When rock-salt SrTe in Fm-3m is calculated with GW (G0W0@PBE), the calculated band gap is 2.79 eV. When SrTe (Fm-3m) is measured, the smallest direct gap is 3.6 eV (optical spectroscopy).
When AlIn2P2As in No. 156 is calculated with PBEsol, the minimum optical phonon frequency ω_min at the Γ point (imaginary modes negative) is 48.25 cm^-1.
We ran r²SCAN+U+rVV10 on FeCs3Cl5 in No. 11 and found that its formation energy is -1.95 eV per atom.
When VMnPb2O6 in No. 11 is calculated with PBEsol, the mass density is 6.95 g cm⁻³.
We ran DD-r²SCANH on anhydrite (CaSO4) in No. 63 and found that its Eg^dir − Eg (DD-r2SCANH) is 0.52 eV.
We ran PBE on AgCo3 in No. 194 and found that its largest local spin magnetic moment μ_spin is 1.765 μB.
When Sr(PF6)Cl in P4/nmm is calculated with DD-r²SCANH with spin-orbit coupling, the Eg^dir − Eg (DD-r2SCANH) is 0.00 eV.
We ran PBEsol on Sr4H4Br3Cl in No. 107 and found that its static k value is 9.4.
We ran r2SCAN on Ca5Pt2Cd in I4/mcm and found that its volume is 28.0 Å³/atom.
When a crystal of MoSe2 grown at anion share 0.7 and a temperature of 1100 °C, with niobium doping of 10^19.7 per cm³ is calculated with our DFT code (r²SCAN), the common logarithm of the number of holes per cubic centimeter is 19.48, the acceptor level EA is 0.0840 eV, the log₁₀ of the solubility C_sol in cm⁻³ is 21.01 and the μ − μ_sat is -0.768 eV.
We ran r²SCAN+U on IrMnBa2O6 in No. 164 and found that its formation energy is -2.19 eV per atom.
When Ge-doped GaAs (1×10¹⁵ cm⁻³) under +0.4% strain is calculated with VASP (r²SCAN), the EB is 26.9 meV, the rms radius r_rms is 3.61 nm and the T_freeze-out is 58.8 K.
We ran r²SCAN+rVV10 on SnNa3Sb2 in No. 65 and found that its volume is 25.2 Å³/atom.
When a 2D form of InSe is calculated with PBE+D3(BJ), the electron affinity (EA) is 4.36 eV.
When anti-NiAs-type NbN ((0001) plane strained biaxially by -1%) is calculated with r2SCAN, the basal-plane resistivity scaling figure of merit (ρ0λ) is 30.12 10⁻¹⁶ Ω m², the ρ0λ along c is 20.92 10⁻¹⁶ Ω m², the elastic strain energy is 5.222 meV per atom and the mean in-plane stress (negative in compression) is -7.956 GPa.
When Mn2WB4 in No. 71 is calculated with r2SCAN, the magnetic moment is 0.60 Bohr magnetons per atom.